{"compound": "C9H5F3MoO3", "space_group": "P1, No. 1", "system": "under 4 GPa", "method": "optB86b-vdW", "computed band gap Eg [eV]": 3.06}
{"compound": "Sr2CdTeO6", "space_group": "C2/m, No. 12", "system": "V_O⁰ (4-fold site), periodic cell with 30 atoms", "method": "HSE06", "computed width of the largest electronic gap close to EF [eV]": 2.682, "computed E_gap (HOMO-LUMO) [eV]": 2.682, "experimental value": "undoped Sr2CdTeO6 (P21/c): band gap 3.8 eV (powder, diffuse reflectance)"}
{"compound": "non-crystalline Al–O (40 at.% Al and 60 at.% O)", "system": "Ca_Al", "method": "HSE06", "remark": "this method failed its lab check; a learned potential made the glass; the carrier often lies away from the defect", "site-to-site standard deviation of the ε(0/-1) transition level relative to the valence band maximum [eV]": 0.35}
{"compound": "Ba2SeH2", "space_group": "P-3m1, No. 164", "method": "r2SCAN+D4", "me* [m_0]": 0.66}
{"compound": "Hf3TaS2Te5Se", "space_group": "Pm", "system": "-3% biaxial strain in the (010) plane", "method": "r2SCAN+D3(BJ)", "DOS within ~0.4 eV of EF [states/eV per atom]": 0.355, "E_strain [meV/atom]": 11.84, "mean in-plane stress (negative in compression) [GPa]": -2.457}
{"compound": "o-zirconium(IV) nitride", "system": "O_N, Wyck. 4c, x/a = 0.01, y/b = 0.25, z/c = 0.77", "method": "DD-RSH-CAM", "remark": "further charges may be stable", "transition level ε(+/0) measured from the VBM [eV]": 1.97, "donor ionization energy (+/0) [eV]": 0.00}
{"compound": "Ba2ScInS5", "space_group": "Cmc21, No. 36", "system": "electrons", "method": "r2SCAN + spin-orbit coupling", "Seebeck coefficient α for a doping density of 1e+18/cm³ at room temperature [μV K⁻¹]": -458, "Seebeck coefficient α for a doping density of 1e+19/cm³ at room temperature [μV K⁻¹]": -264, "Seebeck coefficient α for a doping density of 1e+20/cm³ at room temperature [μV K⁻¹]": -107, "Seebeck coefficient α for a doping density of 1e+21/cm³ at room temperature [μV K⁻¹]": -21}
{"compound": "C13H14FIN2", "space_group": "P-1", "method": "r2SCAN+rVV10", "Pugh's ratio B/G": 2.14, "longitudinal wave speed cL [km/s]": 3.17, "vt [km/s]": 1.70, "average speed of sound [km/s]": 1.90, "Debye temperature [K]": 262, "minimum lattice thermal conductivity [W/(m·K)]": 0.79}
{"compound": "BaPdZn3", "space_group": "Pm-3m", "method": "r2SCAN", "principal EFG component Vzz at the Ba site [×10²¹ V/m²]": 0.00, "principal EFG component Vzz at the Pd site [×10²¹ V/m²]": 0.00, "principal EFG component Vzz at the Zn site [×10²¹ V/m²]": -12.7, "electric field gradient asymmetry η at the zinc nucleus": 0.00, "Zn NQCC (absolute value) [MHz]": 37.5, "maximum zinc nuclear quadrupole resonance (NQR) frequency [MHz]": 11.3}
{"compound": "B2NP", "space_group": "I-42d, No. 122", "method": "SevenNet-l3i5 (machine-learned potential)", "E_form [eV per atom]": -0.31}
{"compound": "Mg2Ag7InSb2", "space_group": "Cmmm, No. 65", "method": "r2SCAN", "ρλ product along the least favorable axis [×10⁻¹⁶ Ω m²]": 36.6}
{"compound": "(110) Mg3Sn2O7 surface", "space_group": "Cmc21, No. 36", "system": "O-terminated, with Mg beneath, from the bulk band edges", "method": "HSE06", "surface electron affinity [eV]": 3.83}
{"compound": "GaAlP2", "space_group": "R3m, No. 160", "system": "electrons", "method": "r2SCAN + spin-orbit coupling", "Seebeck coefficient α for a doping density of 1e+18/cm³ at 900 K [μV K⁻¹]": -658, "Seebeck coefficient α for a doping density of 1e+19/cm³ at 900 K [μV K⁻¹]": -460, "Seebeck coefficient α for a doping density of 1e+20/cm³ at 900 K [μV K⁻¹]": -268, "Seebeck coefficient α for a doping density of 1e+21/cm³ at 900 K [μV K⁻¹]": -118}
{"compound": "DyCuCd", "space_group": "P-62m, No. 189", "method": "r2SCAN", "real dielectric function ε1(633 nm)": 0.48, "optical dielectric constant (imaginary part, 633 nm)": 14}
{"compound": "Ni3Pt4Sn", "space_group": "I4/mmm", "method": "r2SCAN", "computed band gap Eg [eV]": 0.00}
{"compound": "Sr3WN4", "space_group": "Pmn21", "system": "interstitial N", "method": "r2SCAN with HSE06 band edges", "remark": "further charges may be stable", "ZPL position for hole capture by a center of charge -1 [eV]": 1.85, "relaxation energy for hole capture in charge state -1 [eV]": 0.81, "average phonon energy ⟨ħω⟩ for hole trapping at a defect of charge -1 [meV]": 67, "lower-bound Huang-Rhys factor for capture of a hole by the defect with charge -1": 12.1, "classical energy barrier for hole capture by multiphonon emission at charge -1 [eV]": 0.34, "Eem (radiative h⁺ capture, initial charge -1) [eV]": 1.05}